Measured properties

Measurements on Cu (fcc, Fm-3m, 4 atoms per cell, X-ray diffraction) yield a conventional cell volume of 47 Å³.
By experiment, one obtains for ZnAs (Pbca, Z = 8, powder, X-ray diffraction) a conventional cell volume of 312 Å³.
Measurements on GeAs2 (Pbam, Z = 8) yield a conventional cell volume of 559 Å³.
Measurements on RbCeSe2 (R-3m, hexagonal axes, Z = 3, 153 K, diffraction) yield a conventional cell volume of 394 Å³.
Measurements on EuAl3Pb2O8 (Pn-3m, 56 atoms per cell, diffraction) yield a conventional cell volume of 846 Å³.
Measurements on C7H6N2 (P21, 30 atoms per cell, 110 K, diffraction) yield a conventional cell volume of 286 Å³.
Measurements on Mg3Nd (β' fcc, Fm-3m, 16 atoms per cell, precipitate in Mg alloy) yield a conventional cell volume of 399 Å³.
Measurements on Ca5P3O12F (P63/m, Z = 2) yield a conventional cell volume of 523 Å³.
By experiment, one obtains for MoC (α, fcc, Fm-3m, 8 atoms per cell) a conventional cell volume of 78 Å³.
Measurements on BiCoO3 (tetragonal perovskite, P4mm, 5 atoms per cell, 300 K, neutron powder diffraction) yield a conventional cell volume of 66 Å³.
By experiment, one obtains for GeBi6Te10 (trigonal, R-3m, hexagonal axes, 51 atoms per cell, 92 K) a conventional cell volume of 1670 Å³.
By experiment, one obtains for Fe2TiO4 (ulvöspinel, Fd-3m, 56 atoms per cell, X-ray diffraction) a conventional cell volume of 623 Å³.
By experiment, one obtains for LuMnO3 (P63cm, Z = 6) a conventional cell volume of 361 Å³.
By experiment, one obtains for BaVSe3 (P63/mmc, 10 atoms per cell, 295 K) a conventional cell volume of 249 Å³.
Measurements on RbLiBr2 (Cmcm, Z = 4, diffraction) yield a conventional cell volume of 505 Å³.
Measurements on CaSn(BO3)2 (nordenskioldite, dolomite type, R-3, hexagonal axes, Z = 3) yield a conventional cell volume of 329 Å³.